Simulation summary

C10H16O10Zn (P-1), p-type transport; r2SCAN with spin–orbit coupling (remark: The holes are so heavy that they may hop rather than move in bands, which the calculation assumes); Seebeck coefficient at 900 K and a carrier concentration of 1e+18 cm⁻³: 741 μV K⁻¹; Seebeck coefficient at 900 K and a carrier concentration of 1e+19 cm⁻³: 543 μV K⁻¹; Seebeck coefficient at 900 K and a carrier concentration of 1e+20 cm⁻³: 343 μV K⁻¹; Seebeck coefficient at 900 K and a carrier concentration of 1e+21 cm⁻³: 135 μV K⁻¹
Rb3K2InI6 (C2/m); r2SCAN+rVV10; electron density-of-states effective mass: 1.2 m₀; effective density of states in the conduction band at room temperature: 3.2e+19 cm^-3; energy separation between the two lowest conduction bands: 0.45 eV; hole eff. mass: 5.2 m₀; valence band DOS mass: 11 m₀; valence band effective density of states Nv at room temperature: 9.1e+20 cm^-3
Na3LaPu2Te6 (C2/m); r2SCAN+rVV10; occupation n_5d per La atom: 1.8; occupation n_4f per La atom: 0.2; occupied La 4f band center relative to the valence band maximum: -1.53 eV; occupation n_6d per Pu atom: 2.1; occupation n_5f per Pu atom: 5.3; occupied Pu 5f band center relative to the valence band maximum: -1.00 eV
Ca3Ag2F8 (P2/m); DFT-r2SCAN; electron density-of-states effective mass: 1.2 m₀; effective density of states in the conduction band at room temperature: 3.1e+19 cm^-3; energy separation between the two lowest conduction bands: 1.55 eV; hole eff. mass: 16 m₀; valence band DOS mass: 11 m₀; valence band effective density of states Nv at room temperature: 9.3e+20 cm^-3
Pd8Cu2S (Immm); DFT-r2SCAN; nearest-neighbour bond length d(Pd–S): 2.28 angstrom; shortest Pd–Pd distance: 2.66 angstrom; nearest-neighbour bond length d(Pd–Cu): 2.68 angstrom
FrAm2F8 (C2/m); DFT-r2SCAN; magnitude of ms(Am) with SOC: 4.81 μB; total ms (with SOC): 10.64 μB per formula unit
amorphous Zn66In34 oxide; r2SCAN+rVV10 (remark: a learned potential made the glass); density d: 6.09 g/cm^3
Co4Ta2O9 (P-3c1); r2SCAN+U; bulk modulus: 179 GPa; vs measured: bulk modulus = 170.6 GPa (equation-of-state fit to high-pressure cell volumes)
SrYAgSe3 (Cmcm); r2SCAN+rVV10 (remark: without LO-TO splitting); highest phonon wavenumber at q = 0 (without LO–TO splitting): 196 cm-1
Y3Pd4Ge4 (Immm); DFT-r2SCAN; optical dielectric constant (real part, 633 nm): -2.4; imaginary part of the relative permittivity at 633 nm: 9.7
Ga4AlAs2Sb3 (Imm2), +1% biaxial strain in the (100) plane; DFT-HSE06; calculated smallest valence-to-conduction band gap at the same k-point: 0.703 eV; strain energy Es: 2.004 meV/atom; mean in-plane stress σ∥ (positive = tensile): 1.290 GPa
Ca2Mg(BO3)2 (R-3m); DFT-r2SCAN; ΔE_hull: 55 meV/atom; atomisation energy per atom: 6.21 eV/atom; ρ_calc: 3.18 g/cm^3